First-principles data

We ran PET-OMat-S (machine-learned potential) on In2N in I41/amd (remark: without LO-TO splitting) and found that its top zone-centre optical mode is 462 cm⁻¹.

We ran DFT-r2SCAN on AuLaO2 in R-3m (on the lattice of AgLaO2) (remark: without LO-TO splitting) and found that its top zone-centre optical mode is 611 cm⁻¹.

When NbOClBr2 in C2 (-1.6% uniaxial strain along [100]) is calculated with rVV10 (remark: without LO-TO splitting), the top zone-centre optical mode is 599 cm⁻¹.

When Na2H2Te in C2/c is calculated with AM05 (remark: without LO-TO splitting), the top zone-centre optical mode is 3845 cm⁻¹.

We ran MACE-MPA-0+D3(BJ) (machine-learned potential) on Ga2SeS in P3m1 (remark: without LO-TO splitting) and found that its top zone-centre optical mode is 322 cm⁻¹. In experiments on GaSe0.5S0.5 (alloy, layered hexagonal, P63/mmc), the highest zone-centre phonon is 340 cm⁻¹ (Raman spectroscopy).

We ran MACE-MPA-0 (machine-learned potential) on MgTlO6I in P312 (at 16 GPa) (remark: without LO-TO splitting) and found that its top zone-centre optical mode is 716 cm⁻¹.

When ZnGdPtGe2 in I-4m2 is calculated with DFT-r2SCAN (remark: without LO-TO splitting), the top zone-centre optical mode is 270 cm⁻¹.

When indium monosulfide (InS) in Pnnm is calculated with DFT-r2SCAN (remark: without LO-TO splitting), the top zone-centre optical mode is 338 cm⁻¹. When InS (Pnnm) is measured, the highest zone-centre phonon is 317.6 cm⁻¹ (single crystal, 300 K, Raman scattering).

We ran DFT-r2SCAN on Al2Ge2O7 in C2/c (remark: without LO-TO splitting) and found that its top zone-centre optical mode is 981 cm⁻¹.

We ran DFT-PBEsol on Hf2Ta3MoC6 in P-3m1 (remark: without LO-TO splitting) and found that its top zone-centre optical mode is 699 cm⁻¹.

We ran PET-OMat-S (machine-learned potential) on Ir4Ga3Si in P4/mmm (remark: without LO-TO splitting) and found that its top zone-centre optical mode is 408 cm⁻¹.

We ran r2SCAN+rVV10 on calcioaravaipaite (Ca2PbAlF9) (remark: without LO-TO splitting) and found that its top zone-centre optical mode is 665 cm⁻¹.